Computed values

According to r2SCAN, Mg2Co3Ni in R-3m has a R at λ = 450 nm of 60 %, a R at λ = 550 nm of 61 %, a R at λ = 633 nm of 66 % and a R at λ = 650 nm of 67 %.

At the r2SCAN level, Sr8Zn2Ga in C2/m shows a total magnetic moment per atom of 0.09 μB per atom.

At the r2SCAN level, NNiOSc (110) in P4/mmm (outermost layer NNiOSc, subsurface NNiOSc, from the bulk band edges) shows a surface ionization potential of 3.76 eV.

At the r2SCAN level, Co7Fe in P4/mmm shows a relative change in magnetic moment per unit volumetric strain, (dM/M)/(dV/V) of 0.38 and a bulk modulus of 210 GPa.

At the r2SCAN level, Mo6Ta5Zr in Immm shows a distance between the nearest tantalum and molybdenum atoms of 2.75 Å and a distance between the nearest zirconium and molybdenum atoms of 2.82 Å.

At the r2SCAN level, Ca2Ni2Sn in Immm shows a λ at the reflectance dip of 460 nm and a dip reflectivity R_dip of 46 %.

At the PBEsol+SOC level, Br4Cs2I2W in I4/mmm (remark: doubtful: a missing or small moment may come from starting with too little spin, or none) shows a DOS near EF (about ±0.2 eV) of 1.033 states/eV per atom.

At the HSE06 level, Br6IrMn in P-31m shows a calculated bandgap of 0.00 eV.

According to r2SCAN, Mg8Pd2Ag in Cm has a resistivity × MFP, worst axis of 16.4 ×10⁻¹⁶ Ω m².

According to r²SCAN+rVV10, cubic antiperovskite Ba3SbN in Pm-3m has a volume per atom of 32.9 Å³ per atom.

At the r²SCAN+rVV10 level, Br6MgTc in P-31m shows a hole eff. mass (ab plane) of 3.2 m_0 and a hole mass parallel to the c-axis of 2.5 m_0.

According to r²SCAN+rVV10, K2Pm2S6Zr in C2/m has an EFG tensor eigenvalue Vzz for K of -1.57 ×10²¹ V/m², an EFG asymmetry (K) of 0.16, a magnitude of CQ(K) of 2.29 MHz, a position of the highest-frequency peak in the potassium NQR spectrum of 1.15 MHz, an EFG tensor eigenvalue Vzz for Zr of -1.38 ×10²¹ V/m² and an EFG asymmetry (Zr) of 0.17.

According to r²SCAN with HSE06 band edges, S on Cd's site in Cd4OS3 in Pmn21 (site 2a at 0 0.82 0.45, in the growth that favours it most) has a formation energy at the VBM for charge state +2 of 2.21 eV, a formation energy at the VBM for charge state +1 of 2.90 eV, a formation energy at the VBM for charge state 0 of 3.77 eV, a formation energy at the VBM for charge state -1 of 5.84 eV and a formation energy at the VBM for charge state -2 of 7.70 eV.

According to HSE06, a F dopant on a Se site in AgAlSeTe in I212121 has a (+/-) CTL above the VBM of 1.49 eV and a (+/-) CTL below the CBM of 0.58 eV.

According to HSE06, scheelite-type BaO4W has a calculated minimum vertical gap between the valence and conduction bands of 6.47 eV, a ρ of 6.29 g/cm^3 and a signed distance to the hull of all other phases (positive above) of -113 meV atom⁻¹. Experiment gives it a density of 6.4 g/cm³ (tetragonal).

At the r²SCAN+rVV10 shifted to the HSE06 gap level, Ag2CaCl6Sr in R3 shows a threshold energy for direct absorption of 1 per micrometer of 5.24 eV, a calculated optical absorption onset relative to Eg of 1.17 eV, a threshold energy for direct absorption of 10 per micrometer of 5.75 eV, a direct contribution to the absorption coefficient at 589 nm of 0.00 per μm and a η_max of an ideal 0.5 μm thick solar cell (direct transitions only) of 0.0 %.

According to r2SCAN, InNi2Si4Y4 in C2/m has an ωp of 2.42 eV, a √⟨v_F²⟩ of 3.80 ×10⁵ m/s, a ρ0 × λ of 33.9 ×10⁻¹⁶ Ω m², a minimum plasma frequency of 1.91 eV, a maximum Drude plasma frequency of 2.83 eV and a product of bulk resistivity and mean free path (ρ0λ) along the optimal axis of 26.0 ×10⁻¹⁶ Ω m².

According to r2SCAN, Br2EuH2Sr in P4mm has a 4p orbital population per Br atom (occupied states) of 5.5 and a Br 4p-band center vs. VBM (occupied states) of -5.13 eV.

At the WC level, CTi in P-6m2 shows a DOS near EF (about ±0.2 eV) of 0.202 states/eV per atom.

According to r²SCAN+rVV10, C32H36N2O4S2 in P-1 has a 2p orbital population per N atom (occupied states) of 3.5, a N 2p-band center vs. VBM (occupied states) of -3.84 eV, a 3p orbital population per S atom (occupied states) of 3.8 and a S 3p-band center vs. VBM (occupied states) of -3.85 eV.

According to r2SCAN, AuBaZn2 in R-3m (remark: without LO-TO splitting) has a top zone-centre optical mode of 160 cm⁻¹.

According to r²SCAN+U+rVV10, MgMnBr4 in P2/m has an energy above the convex hull of 0.0 meV atom⁻¹ and a ρ of 4.14 g/cm^3.

According to HSE06, a Ta dopant on a Hf site in a-La18.18Hf18.18O63.64 (mean value for the sites sampled) (remark: this method missed its lab check; a learned potential made the glass) has an unrelaxed charge transition level from E_VBM, 0 → +1 in the 0 geometry of 3.14 eV, a vertical (Franck–Condon) 0 → +1 transition level below the CBM of 2.19 eV, an unrelaxed charge transition level from E_VBM, -1 → 0 in the -1 geometry of 3.06 eV and a vertical (Franck–Condon) -1 → 0 transition level below the CBM of 2.30 eV.

At the GAM level, ZnFeP2O7 in P1 shows a total magnetic moment per atom of 0.36 μB per atom.

According to r2SCAN, Ti4SnBiN2 in P-6m2 has a compression modulus of 140 GPa.

At the PET-OMat-S (machine-learned potential) level, As2BIn5Sb4 in P3m1 shows a minimum optical phonon frequency ω_min at the Γ point (imaginary modes negative) of 10.45 cm⁻¹.

At the r²SCAN+rVV10 level, gamma-BrCu in F-43m shows a volume per atom of 22.1 Å³ per atom. When it is measured, the volume is 23.03 Å³/atom (diffraction).

According to vdW-DF2, PdSnTe4 in C2/m (on the lattice of PdSnSe4) has a calculated bandgap of 0.00 eV.

According to r²SCAN+rVV10 with HSE06 band edges, a P monovacancy in o-PSi (on the 4a site, fractional coordinates 0, 0.11, 0.35) has a zero-phonon line for electron capture in charge state 0 of 1.14 eV, a relaxation energy E_rel (electron capture, initial charge 0) of 0.18 eV, a ⟨ħω⟩ (e⁻ capture, initial q = 0) of 40 meV, a lower bound to the Huang-Rhys S factor for electron capture at a centre in charge state 0 of 4.6, a classical CC-diagram barrier to nonradiative electron trapping by a defect of charge 0 of 1.26 eV and a vertical emission energy for radiative electron capture by the 0 state of 0.96 eV.

At the r2SCAN level, CoGeMn6 in Amm2 shows a compression modulus of 91 GPa.

According to r²SCAN+rVV10, MgRb2Te2 in Ibam has a √⟨u²⟩ per Cartesian component for Rb at 298 K of 0.177 Å, a √⟨u²⟩ per Cartesian component for Mg at 298 K of 0.146 Å and a √⟨u²⟩ per Cartesian component for Te at 298 K of 0.157 Å.

At the r2SCAN level, AlMn3 in Pmmm shows an elastic stiffness constant C44 of 122 GPa, an elastic stiffness constant C55 of 98.1 GPa and an elastic stiffness constant C66 of 121 GPa.